Values from experiment

formula & method & cell volume [Å³] \\
\hline
TbBPd3 (Pm-3m, Z = 1, diffraction) & experiment & 70.86 \\
Th2Fe17 (R-3m, hexagonal axes, Z = 3) & experiment & 793.2 \\
TaO (rock-salt, Fm-3m, 8 atoms per cell) & experiment & 86.94 \\
MgH2Cl2O (Pnma, 24 atoms per cell, powder) & experiment & 368.6 \\